{"compound": "Au12Ag3Ni", "space_group": "P4/mmm, No. 123", "method": "r2SCAN", "mean atomic volume [Å³/atom]": 17.0}
{"compound": "TiAu4", "space_group": "I4/m", "system": "+3% uniaxial strain along [110]", "method": "SevenNet-0 (machine-learned potential)", "mean atomic volume [Å³/atom]": 17.6}
{"compound": "Be11PdSe12", "space_group": "P321", "method": "r2SCAN", "mean atomic volume [Å³/atom]": 18.0}
{"compound": "In4GeSb2Te", "space_group": "I-42m", "method": "r2SCAN", "mean atomic volume [Å³/atom]": 34.0}
{"compound": "RhAuS2", "space_group": "R-3m, No. 166", "method": "HISS", "mean atomic volume [Å³/atom]": 18.8}
{"compound": "rhombohedral antimony selenide", "method": "rev-vdW-DF2", "mean atomic volume [Å³/atom]": 27.2, "measured": "Sb2Se3 (Pnma): volume 27.09 Å³/atom (diffraction)"}
{"compound": "MgRhPdGa", "space_group": "F-43m", "method": "PBEsol", "mean atomic volume [Å³/atom]": 14.2}
{"compound": "Pt3Pd12Ru", "space_group": "P4/mmm, No. 123", "method": "r2SCAN", "mean atomic volume [Å³/atom]": 15.0}
{"compound": "C6H5NO4S", "space_group": "P21/c", "method": "r2SCAN+rVV10", "mean atomic volume [Å³/atom]": 10.4, "measured": "volume 10.99 Å³/atom (190 K, diffraction)"}
{"compound": "Nb2GaAgS5", "space_group": "P31m, No. 157", "method": "r2SCAN+rVV10", "mean atomic volume [Å³/atom]": 19.7}
{"compound": "ZnHgPbS3", "space_group": "C2, No. 5", "method": "r2SCAN", "mean atomic volume [Å³/atom]": 23.3}
{"compound": "chalcopyrite CaGeN2", "method": "r2SCAN", "mean atomic volume [Å³/atom]": 13.2}
{"compound": "GaIrLi2", "space_group": "F-43m, No. 216", "method": "vdW-DF2", "mean atomic volume [Å³/atom]": 14.4, "measured": "GaIrLi2 (Fm-3m): volume 13.77 Å³/atom (diffraction)"}
{"compound": "In5SbSe9", "space_group": "P31m", "method": "LDA", "mean atomic volume [Å³/atom]": 25.1}
{"compound": "BaSb", "space_group": "C2/m, No. 12", "method": "r2SCAN", "mean atomic volume [Å³/atom]": 40.3}
{"compound": "CoYGe2", "space_group": "Cmcm, No. 63", "method": "r2SCAN", "mean atomic volume [Å³/atom]": 17.5}
{"compound": "Ga2Y4O9", "space_group": "Pbcn, No. 60", "method": "r2SCAN", "mean atomic volume [Å³/atom]": 13.6}
{"compound": "Ga3Cd", "space_group": "Cmmm, No. 65", "system": "[010] axis strained uniaxially by +1%", "method": "SevenNet-0 (machine-learned potential)", "mean atomic volume [Å³/atom]": 20.3}
{"compound": "Ga2Ge3Bi5", "space_group": "P1, No. 1", "method": "r2SCAN+rVV10", "mean atomic volume [Å³/atom]": 29.2}
{"compound": "W2FeMn4NaO12", "space_group": "P1, No. 1", "method": "r2SCAN+U", "mean atomic volume [Å³/atom]": 11.4}
{"compound": "RuMnTa2", "space_group": "P4/mmm, No. 123", "method": "r2SCAN", "mean atomic volume [Å³/atom]": 14.9}
{"compound": "RuNiSrP2", "space_group": "I-4m2, No. 119", "method": "r2SCAN", "mean atomic volume [Å³/atom]": 17.7}
{"compound": "Ga3Ru2Mn", "space_group": "C2, No. 5", "method": "r2SCAN", "mean atomic volume [Å³/atom]": 14.0}
{"compound": "VNpNa2O6", "space_group": "C2/m, No. 12", "method": "r2SCAN", "mean atomic volume [Å³/atom]": 12.0}